Simulation summary

Formula; Symmetry; System; Functional; Remark; Result; lab value
Cu2SiTe4; I-42m; -; r2SCAN+rVV10; -; "ΔE_hull 48 meV/atom; cohesive energy per atom 3.35 eV per atom; N(EF) 0.59 per eV per atom; γ_bare 9.66 mJ/(mol K²); crystallographic density Dx 5.85 g/cm^3; formation energy E_f calculated with spin–orbit coupling (SOC) -0.051 eV per atom"; -
Mg2Ag4Sn; Immm, No. 71; -; r2SCAN; -; "ΔE_hull 73 meV/atom; cohesive energy per atom 2.66 eV per atom; N(EF) 0.31 per eV per atom; γ_bare 5.04 mJ/(mol K²); crystallographic density Dx 7.19 g/cm^3; formation energy E_f calculated with spin–orbit coupling (SOC) -0.068 eV per atom"; -
Ba3Ag4Ge4; Immm; -; r2SCAN; -; "ΔE_hull 66 meV/atom; cohesive energy per atom 3.43 eV per atom; N(EF) 0.50 per eV per atom; γ_bare 12.9 mJ/(mol K²); crystallographic density Dx 6.57 g/cm^3"; -
Ni2FeSe4; C2/m; -; r2SCAN; -; "ΔE_hull 48 meV/atom; cohesive energy per atom 3.78 eV per atom; N(EF) 0.44 per eV per atom; γ_bare 7.28 mJ/(mol K²); crystallographic density Dx 6.50 g/cm^3"; -
amorphous Co52Fe33B15; -; -; r2SCAN; a learned potential made the glass; "vibrational entropy S_vib at 300 K 3.19 k_B per atom; phonon zero-point energy 45.5 meV/atom"; -
CaTi2N3; Immm; -; PBEsol+DMFT; -; electronic specific-heat coefficient γ 9.666 mJ/(mol K²); -
Co2BiO6; P-31m, No. 162; -; PBEsol+DMFT; -; electronic specific-heat coefficient γ 46.674 mJ/(mol K²); -
FeS; P4/nmm, No. 129; +2% uniaxial strain along [100]; PBEsol+DMFT; -; electronic specific-heat coefficient γ 3.330 mJ/(mol K²); FeS (P4/nmm): Sommerfeld coefficient = 3.8 mJ/(mol K²) (from 0.4 to 15 K, from the heat capacity, on crystals)
Sr2Mg12Sn7; P-6; -; r2SCAN; -; "ΔE_hull 4 meV/atom; cohesive energy per atom 2.61 eV per atom; N(EF) 0.16 per eV per atom; γ_bare 8.2 mJ/(mol K²); crystallographic density Dx 4.03 g/cm^3; formation energy E_f calculated with spin–orbit coupling (SOC) -0.374 eV per atom"; -
HoAgTe2; P-421m; -; r2SCAN+rVV10; -; "50 K vibrational entropy 39.6 J/(mol K); 100 K vibrational entropy 90.0 J/(mol K); 200 K vibrational entropy 152.8 J/(mol K); 298 K vibrational entropy 191.6 J/(mol K); 600 K vibrational entropy 260.8 J/(mol K); 1000 K vibrational entropy 311.6 J/(mol K)"; -
amorphous zirconium aluminum hafnium yttrium oxynitride (Zr0.47Al0.31Hf0.11Y0.11O1.486N0.203); -; -; r2SCAN+rVV10; a learned potential made the glass; "vibrational entropy S_vib at 300 K 2.12 k_B per atom; phonon zero-point energy 73.8 meV/atom"; -
FeIr3; Pm-3m, No. 221; -1.6% uniaxial strain along [001]; PBEsol+DMFT; -; electronic specific-heat coefficient γ 14.400 mJ/(mol K²); -
Ti2Zr2BiSb; Cmcm; -; PBEsol+DMFT; -; electronic specific-heat coefficient γ 20.808 mJ/(mol K²); -
Ca2YS3; Immm; -; r2SCAN; -; "ΔE_hull 21 meV/atom; cohesive energy per atom 5.23 eV per atom; N(EF) 0.28 per eV per atom; γ_bare 3.96 mJ/(mol K²); crystallographic density Dx 3.31 g/cm^3"; -
La2Ni2Ru; C2/c; -; r2SCAN; -; "ΔE_hull 45 meV/atom; cohesive energy per atom 4.92 eV per atom; N(EF) 0.89 per eV per atom; γ_bare 10.45 mJ/(mol K²); crystallographic density Dx 8.29 g/cm^3"; -
Mn2RuSi; F-43m, No. 216; -; r2SCAN; -; "50 K vibrational entropy 6.8 J/(mol K); 100 K vibrational entropy 28.8 J/(mol K); 200 K vibrational entropy 75.2 J/(mol K); 298 K vibrational entropy 109.6 J/(mol K); 600 K vibrational entropy 175.6 J/(mol K); 1000 K vibrational entropy 225.6 J/(mol K)"; -
Ga3NPAs; Imm2, No. 44; -; PBEsol; -; "lowest q = 0 optical phonon frequency ν_opt (minus sign if imaginary) 71.66 cm⁻¹; isotropically averaged linear thermal expansion coefficient (TEC) at 300 K 5.837 ppm/K; Grüneisen γ(300 K) 0.829; heat capacity Cp at 300 K 130.98 J/(mol K); entropy at 298.15 K 161.28 J/(mol K)"; -
Mg2Rh4Zn3; C2/m, No. 12; -; r2SCAN; -; "ΔE_hull 67 meV/atom; cohesive energy per atom 3.69 eV per atom; N(EF) 0.44 per eV per atom; γ_bare 9.36 mJ/(mol K²); crystallographic density Dx 8.56 g/cm^3"; -
V6Pb2O; P-3m1; -; PBEsol+DMFT; -; electronic specific-heat coefficient γ 19.854 mJ/(mol K²); -
TaVPt2; P4/mmm, No. 123; -; r2SCAN; -; "ΔE_hull 19 meV/atom; cohesive energy per atom 6.67 eV per atom; N(EF) 0.68 per eV per atom; γ_bare 6.40 mJ/(mol K²); crystallographic density Dx 17.02 g/cm^3; formation energy E_f calculated with spin–orbit coupling (SOC) -0.668 eV per atom"; -
ZrPd3In2; P-3m1; -; r2SCAN; -; "ΔE_hull 22 meV/atom; cohesive energy per atom 4.48 eV per atom; N(EF) 0.51 per eV per atom; γ_bare 7.26 mJ/(mol K²); crystallographic density Dx 10 g/cm^3"; -
V4GaC2As; P-6m2, No. 187; -; r2SCAN; -; "ΔE_hull 32 meV/atom; cohesive energy per atom 5.54 eV per atom; N(EF) 0.52 per eV per atom; γ_bare 9.76 mJ/(mol K²); crystallographic density Dx 6.55 g/cm^3"; -
Cr4AuGaC2; P-6m2, No. 187; -; r2SCAN; -; "ΔE_hull 48 meV/atom; cohesive energy per atom 4.47 eV per atom; N(EF) 0.42 per eV per atom; γ_bare 7.84 mJ/(mol K²); crystallographic density Dx 8.49 g/cm^3; formation energy E_f calculated with spin–orbit coupling (SOC) -0.048 eV per atom"; -
Ta4Cr3RuN4; I4mm; -; PBEsol+DMFT; -; electronic specific-heat coefficient γ 13.12 mJ/(mol K²); -